When CuO [P4_2/mmc] (at 300 kelvin) is calculated with r2SCAN meta-GGA, the lattice thermal conductivity is 53 W m-1 K-1, the isotopically pure lattice thermal conductivity is 54 W m-1 K-1, the polycrystalline lattice thermal conductivity (100 nm grain size) is 28 W m-1 K-1, the lattice thermal diffusivity α_L is 17 mm²/s, the C_V per unit volume is 3.05 MJ/(m³ K) and the heat-capacity-weighted mean anharmonic linewidth relative to frequency (%) is 0.86. Experiment gives CuO (C2/c) a thermal conductivity of 17.7 W/(m K) (ceramic, 311 K, bulk density 6.76 g/cm3). We ran HSE06 hybrid DFT on Ga-site Mg in In7GaO12 [C2/c] (remark: further charges may be stable) and found that its ε(+/0) − E_v is 0.37 eV, its E_c − ε(+/0) is 2.29 eV, its ε(0/-) − E_v is 0.61 eV and its E_c − ε(0/-) is 2.04 eV. We ran r2SCAN+rVV10 on Hf3Bi2Te2 [C2/m] and found that its density of states at the Fermi level with spin-orbit coupling is 0.70 per eV per atom. We ran r2SCAN meta-GGA on Ta6GaSi [P-6m2] and found that its density of states within about 0.2 eV of the Fermi energy is 1.088 states/eV per atom. We ran r2SCAN meta-GGA on Ir2Cd3H12 [P1] and found that its B/G is 2.38, its longitudinal speed of sound is 2.82 km/s, its S-wave velocity V_S is 1.46 km/s, its average sound velocity is 1.64 km/s, its T_D is 225 K and its theoretical minimum κ_L is 0.68 W m-1 K-1. When C12H8Cl2N2O2Os [Pc] is calculated with r2SCAN+rVV10, the theoretical bandgap is 2.15 eV. We ran r2SCAN+U shifted to the HSE06 gap on Li8CoO6 [P63cm] and found that its RI at 589 nm (polarization ⊥ c) is 1.96 and its refractive index for 589 nm light polarised parallel to the c-axis is 1.99. When InPS4 [I-4] is calculated with HSE06 hybrid DFT, the theoretical bandgap is 3.61 eV. Measurements on it find a band gap of 3.44 eV. We ran r2SCAN meta-GGA on Ba2Ca6Ir [Fm-3m] and found that its mean ε2 over 800–2500 nm (interband only, no Drude term) is 24. When Ti2Al5Ge [Cmmm] is calculated with DFT (PBEsol), the density is 4.08 g/cm³, the E_hull (compound itself excluded from the hull) is -7 meV atom⁻¹ and the density of states at the Fermi energy is 0.28 per eV per atom. We ran r2SCAN meta-GGA on BaNbS3 [P6_3/mmc] and found that its elastic constant C11 is 85.7 GPa, its elastic constant C12 is 34.9 GPa, its elastic constant C13 is 22.4 GPa, its elastic constant C33 is 157 GPa and its elastic constant C44 is 1.6 GPa. When NaFe2Mo2O8(OH)·H2O [Cm] is calculated with r2SCAN+U, the magnetization M is 0.00 μB/atom.